DFT results

Crystal & Space group & Case & Functional & Remark & Result & experiment \\
\hline
monoclinic YHBr₃ & P2/c, monoclinic & - & r2SCAN+rVV10 & - & electron m* (∥ c) 1.2 m_0; electron effective mass me* along the b direction 5.1 m_0; electron effective mass perpendicular to the bc plane 13 m_0 & - \\
pyrite-type RuS₂ & - & p-type transport & r2SCAN + SOC & The undoped crystal's own electrons and holes change the coefficient by 10 μV/K or more up to 10¹⁸ per cm³ at 600 K and up to 10¹⁹ at 900 K, and the second set's often at heavier doping and lower temperature too. Those values, of which some even have their sign reversed, hang on the gap, and on giving electrons and holes the same relaxation time. r2SCAN usually makes a gap too narrow. HSE06 gives these bands a gap of 1.72 eV & Seebeck coefficient at 900 K and a carrier concentration of 1e+18 cm⁻³ -289 μV/K; Seebeck coefficient at 900 K and a carrier concentration of 1e+19 cm⁻³ 484 μV/K; Seebeck coefficient at 900 K and a carrier concentration of 1e+20 cm⁻³ 512 μV/K; Seebeck coefficient at 900 K and a carrier concentration of 1e+21 cm⁻³ 318 μV/K & - \\
LiF & Fm-3m & -0.8% biaxial strain in the (110) plane & r2SCAN & - & computed band gap 10.72 eV & unstrained LiF (Fm-3m): band gap 13.7 eV (single crystal, optical absorption) \\
defect chalcopyrite In₂ZnSe₄ & - & at a temperature of 600 K & r2SCAN+rVV10 & - & lattice thermal conductivity κL 2.3 W m⁻¹ K⁻¹; isotopically pure lattice thermal conductivity 2.3 W m⁻¹ K⁻¹; κL at 100 nm grain size 1.6 W m⁻¹ K⁻¹; lattice thermal diffusivity (D_lat) 1.5 mm²/s; volumetric heat capacity at constant volume 1.53 MJ/(m³ K); heat-capacity-weighted phonon–phonon linewidth in per cent of frequency 2.3 & - \\
rhombohedral In₂NiGeO₆ & R3, rhombohedral & - & r2SCAN+U & - & net magnetization 0.00 μ_B/atom & - \\
rhombohedral TaTi₃C₂N₂ & R-3m, rhombohedral & - & r2SCAN & - & minimum Ti–N interatomic distance 2.13 Å; minimum Ti–C interatomic distance 2.14 Å; minimum Ta–C interatomic distance 2.20 Å & - \\
monoclinic Ga₂MgSe₂S₂ & C2, monoclinic & - & r2SCAN & - & me* 0.21 m_0 & - \\
monoclinic PuAgCsCl₅ & C2/c, monoclinic & - & r2SCAN+rVV10 & - & conduction-band effective mass at 6° from the c axis 14 m_0; electron effective mass me* along the b direction 25 m_0 & - \\
Mg2Rh3Sn2 & R3m & - & r2SCAN & - & average QTAIM charge of Mg 1.60 e; average QTAIM charge of Rh -1.23 e; average QTAIM charge of Sn 0.25 e & - \\
cubic PdSr₃Ba & Pm-3m, cubic & - & AM05 & - & lowest zone-centre optic mode frequency (negative when imaginary) 34.73 1/cm & - \\
NaFeW2O8 & P2/c & - & HSE06 & - & maximum absolute site-projected moment within Fe spheres 4.00 μ_B; maximum absolute site-projected moment within O spheres 0.12 μ_B & ordered moment 4.5 μB (single crystal, for Fe, 1.6 K, single-crystal neutron diffraction) \\
tetragonal HgAg₂SiTe₄ & I-42m, tetragonal & Rh-for-Ag substitution (Rh_Ag) & the study of a defect (r2SCAN+rVV10, along one configuration coordinate) & - & defect emission linewidth (FWHM) at room temperature 0.21 eV; defect electron-phonon coupling strength (Huang-Rhys S) 9.1 & - \\